haydeeite (Cu3Mg(OH)6Cl2)
functional: r2SCAN+U+rVV10
P-wave velocity: 5.17 km s⁻¹
transverse sound velocity: 2.95 km s⁻¹
Debye temperature: 438 K

B2O3–Y2O3 glass (68 mol% B2O3, 32 mol% Y2O3)
functional: r2SCAN+rVV10
remark: a learned potential made the glass
compressional wave velocity: 5.69 km s⁻¹
transverse sound velocity: 3.03 km s⁻¹

amorphous Si69B31 oxide
functional: r2SCAN+rVV10
remark: a learned potential made the glass
compressional wave velocity: 5.35 km s⁻¹
transverse sound velocity: 3.22 km s⁻¹

rock salt columbium carbide (Fm-3m)
functional: vdW-DF3-opt2
P-wave velocity: 8.72 km s⁻¹
transverse sound velocity: 5.20 km s⁻¹
Debye temperature: 762 K
experimental value: Debye temperature 761 K (calorimetric, per gram-atom basis, average or preferred value, low-temperature heat capacity)

L10 PtHg
functional: RPBE
P-wave velocity: 3.11 km s⁻¹
transverse sound velocity: 1.33 km s⁻¹
Debye temperature: 168 K
experimental value: PtHg (phase not stated): Debye temperature 206 K (from two-phase Hg63Pt37 sample, Mössbauer recoil-free fraction)

amorphous Si54B46 oxide
functional: r2SCAN+rVV10
remark: a learned potential made the glass
compressional wave velocity: 4.72 km s⁻¹
transverse sound velocity: 2.87 km s⁻¹

Mn3Sn (P63/mmc)
functional: rev-vdW-DF2
P-wave velocity: 4.81 km s⁻¹
transverse sound velocity: 2.53 km s⁻¹
Debye temperature: 345 K

ε-FeSi (P213)
functional: vdW-DF-cx
P-wave velocity: 8.16 km s⁻¹
transverse sound velocity: 4.81 km s⁻¹
Debye temperature: 718 K
experimental value: Debye temperature 690 K (from elastic constants, ultrasonic elastic constants)

amorphous B54Al28Mg13Si5 oxynitride with 25% N
functional: r2SCAN+rVV10
remark: a learned potential made the glass
compressional wave velocity: 6.73 km s⁻¹
transverse sound velocity: 3.65 km s⁻¹

cubic europium (Im-3m)
functional: PBE+D3
P-wave velocity: 2.09 km s⁻¹
transverse sound velocity: 1.21 km s⁻¹
Debye temperature: 109 K
experimental value: Eu (bcc, Im-3m): Debye temperature 127 K

beta-iron disilicide
functional: BEEF-vdW
P-wave velocity: 8.42 km s⁻¹
transverse sound velocity: 5.10 km s⁻¹
Debye temperature: 724 K
experimental value: Debye temperature 630 K (0 K, calorimetric, heat capacity)

SiO2–La2O3–B2O3 glass (75 mol% SiO2, 13.1 mol% La2O3, 11.9 mol% B2O3)
functional: r2SCAN+rVV10
remark: a learned potential made the glass
compressional wave velocity: 4.65 km s⁻¹
transverse sound velocity: 2.53 km s⁻¹

orthorhombic LuNiC2 (Amm2)
functional: AM05
P-wave velocity: 5.86 km s⁻¹
transverse sound velocity: 3.41 km s⁻¹
Debye temperature: 498 K
experimental value: LuNiC2 (monoclinic CDW superstructure, Cm): Debye temperature 500 K (single crystal, calorimetric, low temperature specific heat)